DFT results

r2SCAN+U gives beta1-K2UF6 (at 300 K) a median free path of the heat carriers of 8.7 nm, a median heat-carrier speed of 2.3 km s⁻¹ and a median relaxation time of heat-carrying phonons of 3.6 ps.
Experimentally, Ba2BiFeS5 (Pnma) has a band gap of 1.28 eV (orthorhombic Pnma, powder, UV-vis-NIR absorption). HSE06 hybrid DFT predicts that Ba2BiFeS5 in Pnma has a calculated VBM–CBM gap of 2.2 eV.
r2SCAN meta-GGA predicts that La2CuSbS5 in Ima2 has an elastic constant C44 of 35.0 GPa, an elastic constant C55 of 42.3 GPa and an elastic constant C66 of 46.2 GPa.
r2SCAN meta-GGA predicts that Ag2MnInS4 in I-4 has a logarithmic derivative of the magnetic moment with respect to volume of 0.53 and a bulk modulus B of 61.2 GPa.
EAM (force field) gives FePt4Pd in P4/mmm, tetragonal an atomic volume of 14 Å3/atom.
HSE06 + SOC predicts that BaAg2GeSeS3 in P1 has an intrinsic conductivity per unit relaxation time (σ/τ) at T = 900 K of 0.00043 ×10¹⁸ per Ω m s.
r2SCAN+rVV10 with HSE06 band edges predicts that a Sm atom occupying a Pt lattice site in Rb$_2$Pt$_3$S$_4$ in Fmmm, No. 69 (on the 8e position, fractional coordinates 0.25, 0.25, 0) (remark: 4f levels left out) has an ε(+/0) − Ev of 1.55 eV and an Ec − ε(+/0) of 0.82 eV.
r2SCAN+rVV10 predicts that Fm-3m HfN(100) on R-3m CuAlO2(01-12) (remark: this method failed a lab check: work of separation) has an ideal work of separation of 1.22 J m-2.
r2SCAN meta-GGA predicts that SrCo2AsN in Cmcm, orthorhombic has a Co 3d orbital occupancy per atom of 7.7, an occupied Co 3d band centre relative to EF of -2.75 eV, an As 4s orbital occupancy per atom of 1.7, an occupied As 4s band centre relative to EF of -12.18 eV, an As 4p orbital occupancy per atom of 4.1 and an occupied As 4p band centre relative to EF of -4.34 eV.
r2SCAN meta-GGA predicts that SrGe2F11 in Ima2, orthorhombic has a calculated direct gap Eg^dir of 1.08 eV.
r2SCAN meta-GGA predicts that ZnPdScO4 in C2/c, monoclinic (at 300 K) has a lattice thermal conductivity κL of 20 W/m·K, a lattice thermal conductivity κ_pure of isotopically pure material of 20 W/m·K, a κL at 100 nm grain size of 8.9 W/m·K, a phonon thermal diffusivity of 7.2 mm²/s, a constant-volume heat capacity of 2.79 MJ/(m³ K) and a heat-capacity-weighted mean anharmonic linewidth relative to frequency (%) of 1.3.
r2SCAN + SOC gives holes in LiMg2Ga in Fm-3m, cubic (remark: The undoped crystal's own electrons and holes change the coefficient by 10 μV/K or more up to 10²¹ per cm³ at 300 K, up to 10²¹ at 600 K and up to 10²¹ at 900 K, and the second set's often at heavier doping and lower temperature too. Those values, of which some even have their sign reversed, hang on the overlap, and on giving electrons and holes the same relaxation time. r2SCAN can close a real gap. HSE06 gives these bands no gap) a Seebeck coefficient (1e+18 cm⁻³ doping, 900 K) of -3 μV/K, a Seebeck coefficient (1e+19 cm⁻³ doping, 900 K) of -2 μV/K, a Seebeck coefficient (1e+20 cm⁻³ doping, 900 K) of -1 μV/K and a Seebeck coefficient (1e+21 cm⁻³ doping, 900 K) of 8 μV/K.